DFT results

Ta6Fe7 μ phase by PBEsol+DMFT -> electronic specific heat coefficient 100.01 mJ/(mol K²)
Co3N in P6322 by PBEsol+DMFT -> electronic specific heat coefficient 44.60 mJ/(mol K²)
Cu2NiAsS4 in I-42m, (100) surface, 5.2 Å film by PBEsol+DMFT -> electronic specific heat coefficient 8.584 mJ/(mol K²)
monoclinic Cr3WTi2C6 in C2/m, uniaxial strain ε = -3% along [010] by PBEsol+DMFT -> electronic specific heat coefficient 37.08 mJ/(mol K²)
hexagonal Pd3InSn2 in P-6m2 by PBEsol+DMFT -> electronic specific heat coefficient 5.862 mJ/(mol K²)
Ti2IClBr4 in Pm by PBEsol+DMFT -> electronic specific heat coefficient 40.272 mJ/(mol K²)
Ca2Cu3PdGe2P2 in C2, +2.4% biaxial strain in the (001) plane, other dimensions held by PBEsol+DMFT -> electronic specific heat coefficient 6.14 mJ/(mol K²)
trigonal CoCu2 in P-3m1, under biaxial strain of -1.5% in the (0001) plane by PBEsol+DMFT -> electronic specific heat coefficient 23.328 mJ/(mol K²)
orthorhombic Zr2RhP in Amm2 by PBEsol+DMFT -> electronic specific heat coefficient 7.316 mJ/(mol K²)
orthorhombic Cr2InB2 in Cmmm, uniaxial strain ε = +3% along [010] by PBEsol+DMFT -> electronic specific heat coefficient 11.965 mJ/(mol K²)
trigonal Ti3Ta3Al2C4 in P-3m1 by PBEsol+DMFT -> electronic specific heat coefficient 9.58 mJ/(mol K²)
Co in P6/mmm, (10-10) surface, 11.2 Å film by PBEsol+DMFT -> electronic specific heat coefficient 25.15 mJ/(mol K²)
monoclinic Hf2CoPt in P21/m by PBEsol+DMFT -> electronic specific heat coefficient 7.316 mJ/(mol K²)
tetragonal Ba2CuAuO4 in P4/mmm, under biaxial strain of -2% in the (100) plane by PBEsol+DMFT -> electronic specific heat coefficient 20.928 mJ/(mol K²)
Ti2SiN in P63/mmc by PBEsol+DMFT -> electronic specific heat coefficient 3.816 mJ/(mol K²)
Ni3In in P63/mmc, at 8 GPa by PBEsol+DMFT -> electronic specific heat coefficient 25.244 mJ/(mol K²); vs measured: Ni3In (P63/mmc): Sommerfeld coefficient = 51.6 mJ/(mol K²) (with the phonons' share taken from Ni₃Sn, at a low temperature, from the heat capacity, on a sintered polycrystal)
Hf2Ni2Au in P4/mbm by PBEsol+DMFT -> electronic specific heat coefficient 6.255 mJ/(mol K²)
orthorhombic Sc6NiGa5 in Cmmm by PBEsol+DMFT -> electronic specific heat coefficient 26.72 mJ/(mol K²)
rhombohedral Ta4Mo in R-3m, uniaxial strain ε = +0.75% along [11-20] by PBEsol+DMFT -> electronic specific heat coefficient 12.265 mJ/(mol K²)
Au2NiIn in I4/mmm by PBEsol+DMFT -> electronic specific heat coefficient 6.448 mJ/(mol K²)
Co2PdNi3As3 in Amm2 by PBEsol+DMFT -> electronic specific heat coefficient 8.901 mJ/(mol K²)
trigonal Mn2Fe5Co in P3m1 by PBEsol+DMFT -> electronic specific heat coefficient 37.568 mJ/(mol K²)
tetragonal LaRh2B2O in I4/mmm, shear strain of +3% between the [110] and [001] directions by PBEsol+DMFT -> electronic specific heat coefficient 5.052 mJ/(mol K²)
tetragonal AgCo4 in I4/m by PBEsol+DMFT -> electronic specific heat coefficient 109.80 mJ/(mol K²)